First-principles data

Calculations on Cs₅Ga₃Se₇ in C2/m with r2SCAN+SOC yield a spin-orbit-induced spin splitting in the valence band of 0.00 meV, a valence-band spin-splitting coefficient α of 0.00 eV Å, a spin-splitting energy ΔE (CB) of 0.00 meV and a SOC-induced spin-splitting parameter α (conduction band) of 0.00 eV Å.
Calculations on LiRuPdSi in F-43m with r²SCAN yield a Bader partial charge averaged over Li sites of 0.83 e, a Bader partial charge averaged over Ru sites of -0.69 e, a Bader partial charge averaged over Pd sites of -0.75 e and a Bader partial charge averaged over Si sites of 0.60 e.
With LDA, we obtain for manganese(II) sulfide in P4₂/mnm (remark: not the ground state) a magnetic moment of 2.3 μB per atom.
With PET-MAD-S 1.6 (machine-learned potential), we obtain for FrKI2 in R-3m a C44 of 8.36 GPa, a Poisson's ratio (Voigt–Reuss–Hill average) of 0.290, a polycrystalline longitudinal sound velocity of 1.974 km s⁻¹, a polycrystalline transverse sound velocity of 1.074 km s⁻¹ and a θ_D from the mean sound velocity of 94.59 K.
With HSE06, we obtain for KCr₃O₅ in C2/m a computed smallest direct gap of 4.19 eV.
With HSE06+SOC, we obtain for positive charge carriers (holes) in BiAlO₃ in Pmc2₁ a maximum power factor divided by relaxation time at 300 K of 9.5 ×10¹⁰ W/(m K² s), a maximum power factor divided by relaxation time at 600 K of 27 ×10¹⁰ W/(m K² s) and a maximum power factor divided by relaxation time at 900 K of 45 ×10¹⁰ W/(m K² s).
Calculations on Pd2Sc2O7 in Fd-3m with r²SCAN yield an E_f of -2.1 eV atom⁻¹.
Calculations on NdCuOTe in P4/nmm with r²SCAN yield a Bader partial charge averaged over Nd sites of 2.08 e, a Bader partial charge averaged over Cu sites of 0.24 e, a Bader partial charge averaged over O sites of -1.40 e and a Bader partial charge averaged over Te sites of -0.92 e.
Calculations on BaAg₂ZnAl in Imm2 with r²SCAN yield a number of electrons in occupied 5p states per Ba atom of 6.0, an occupied Ba 5p band center relative to the Fermi level of -13.65 eV, a number of electrons in occupied 4d states per Ag atom of 9.8, an occupied Ag 4d band center relative to the Fermi level of -5.00 eV, a number of electrons in occupied 3d states per Zn atom of 10 and an occupied Zn 3d band center relative to the Fermi level of -7.35 eV.
Calculations on Cr₃Au₅ in Cmmm with GAM (remark: not the ground state) yield a magnetic moment of 1.6 μB per atom.
With HSE06, we obtain for Ti substituting for Sc in amorphous scandium-oxygen (40 at.% Sc and 60 at.% O) (remark: this method missed its lab check; a learned potential made the glass) a σ[ε_vert(+1→0) − E_VBM] over sites of 0.16 eV, a σ[ε_vert(0→+1) − E_VBM] over sites of 0.19 eV and a σ[ε_vert(-1→0) − E_VBM] over sites of 0.20 eV.
With r²SCAN, we obtain for CsVO2(SeO3) in P21 a single-crystal elastic constant C44 of 17.8 GPa, a single-crystal elastic constant C55 of 13.1 GPa, a single-crystal elastic constant C66 of 11.6 GPa, a single-crystal elastic constant C15 of 3.7 GPa, a single-crystal elastic constant C25 of -2.1 GPa and a single-crystal elastic constant C35 of 1.4 GPa.
Calculations on a defect pair of S substituting for N and H at an interstitial site in c-boron nitride with HSE06 (remark: S_N–H_i(+2) is lower with its parts further apart) yield a (2+/0) defect level above the top of the valence band of 2.53 eV and a (2+/0) defect level below the bottom of the conduction band of 3.26 eV.
Calculations on Sr2Ca2Pd3 in C2/m with r²SCAN yield an E_f of -0.5 eV atom⁻¹.
Calculations on electrons in CsB3O5 in P212121 with r2SCAN+SOC yield a S (900 K, doping 1e+18 cm⁻³) of -560 μV/K, a S (900 K, doping 1e+19 cm⁻³) of -363 μV/K and a S (900 K, doping 1e+20 cm⁻³) of -178 μV/K.
With r²SCAN, we obtain for ScTi₃In₃ in P6₃/m a magnetic moment of 0.1 μB per atom.
Calculations on LaPdAu in Cmcm with r²SCAN yield a N(E_F) of 0.43 per eV per atom.
Calculations on STO in R-3c with HSE06 yield a volume of 12 Å^3/atom. Experiment gives SrTiO3 (Pm-3m) a volume of 11.85 Å³/atom (diffraction).
With r²SCAN, we obtain for the neutral Pt vacancy (next to 2 Mo, 6 Ni and 4 Pt) in MoPt₆Ni₅ in Cmmm (36 atoms/cell) an electronic density of states near the Fermi level (within about 0.4 eV) of 0.905 states/eV per atom, a spin polarization near the Fermi level of -39.61 %, a total spin moment m_s of the cell of 12.19 μ_B and a maximum spin magnetic moment on a single atom of 0.918 μ_B.
Calculations on HgBeSe₂ in I-42d with r2SCAN+SOC yield an intrinsic carrier conc. (T = 900 K) of 9.6e+15 cm⁻³.
Calculations on Ca₃MgIn in Cmcm with r²SCAN yield a R(450 nm) of 47 %, a R(550 nm) of 55 %, a R(633 nm) of 63 % and a R(650 nm) of 65 %.
Calculations on CoCuBi in F-43m with GGA-PBEsol yield a volume of 18 Å^3/atom.
Calculations on Mg₂TaN₃ in Cmc2₁ with r2SCAN, of the electrons alone, at long wavelengths yield a birefringence Δn of 0.083 and a RI of 2.211.
Calculations on TlSbO₂ in C2/c with r2SCAN+rVV10 yield a theoretical density of 7.47 g/cm3 and a cohesive energy of the solid of 3.93 eV atom⁻¹.